DFT results

Task: estimate the r²SCAN result for Zr4FePt (I422).
Answer: magnetic moment 0.4 μ_B/atom

Task: estimate the r²SCAN result for Ca2Pt4AuGe3 (P-4m2).
Answer: ε_2^inter(3 eV) 8.6 and ε_2^inter(5 eV) 6.0

Task: estimate the r²SCAN result for Ba3CaRe2N6 (P-3m1).
Answer: calculated smallest valence-to-conduction band separation at the same k-point 1.80 eV and calculated band gap with SOC 1.75 eV

Q: What does HSE give for TiSiO4 (F-43m)?
A: The calculated energy band gap is 5.9 eV.

Task: estimate the r²SCAN result for Cu2MnGaS4(101) (I-42m) (half a plane of S termination above Cu).
Answer: E_vac − E_F 5.9 eV

Task: estimate the r2SCAN+rVV10 result for C5H7N9 (Pc).
Answer: volume per atom 10 Å³ per atom
In the lab, C5H7N9 (Pc) shows a volume of 10.54 Å³/atom (200 K, diffraction).

Task: estimate the r²SCAN result for MgCd4O5 (I4/m).
Answer: one-dimensional r.m.s. amplitude of vibration of magnesium atoms at 298 K 0.093 angstrom, one-dimensional r.m.s. amplitude of vibration of cadmium atoms at 298 K 0.076 angstrom and one-dimensional r.m.s. amplitude of vibration of oxygen atoms at 298 K 0.088 angstrom

Q: What does HSE give for AlSi4C4N (R3m)?
A: The calculated smallest valence-to-conduction band separation at the same k-point is 4.64 eV.

Q: What does rVV10 give for TiMoN (P4/nmm)?
A: The DOS near E_F (about ±0.2 eV) is 0.667 states/eV per atom.

Task: estimate the HSE result for Y2Mo4O15(100) (P21/c) (half a plane of O termination above O and MoO, from the bulk band edges).
Answer: surface electron affinity 4.7 eV

Q: What does r2SCAN+U give for a neutral vacancy on the oxygen sublattice (VO) in NiScAlO4 (Imma) (8h site at (0, 0.0, 0.75), O-rich conditions)?
A: The net magnetic moment change Δμ is 0.0 μ_B.

Task: estimate the r2SCAN+U result for YbNiO3 (P21/c).
Answer: shear elastic modulus 85.2 GPa, Young's modulus (Y) 223 GPa, transverse contraction ratio 0.31, mass per unit volume 8.97 g/cm3, hydrostatic bulk modulus 195 GPa and A^U 0.19

Task: estimate the SevenNet-0 (machine-learned potential) result for Ba2ZnSn (Fm-3m).
Answer: polycrystalline longitudinal sound velocity 2.298 km/s, transverse elastic wave velocity in the polycrystal 1.063 km/s and θ_D from elastic constants 106.8 K

Task: estimate the HSE06, with r2SCAN's spin-orbit correction result for LiCuAl2Te4 (I-4) (light: 450, lifetime: 1, gap: HSE06, bands: semilocal).
Answer: calculated band-gap energy (E_g) in the PV cell 2.47 eV

Task: estimate the r²SCAN result for Sr4GaSi3 (Pmm2).
Answer: transport spin polarization (negative if minority spins dominate) 0.00 %, smallest unscreened plasma frequency for any polarisation direction 0.35 eV, maximum plasma frequency over all directions 2.78 eV, bulk resistivity times mean free path, ρ_0λ 50.3 10⁻¹⁶ Ω m², ρλ along the best axis 30.4 10⁻¹⁶ Ω m² and Fermi velocity (RMS average) 4.70 10⁵ m/s

Q: What does HSE give for BiMgInBr6 (P-31c)?
A: The calculated energy band gap is 3.0 eV.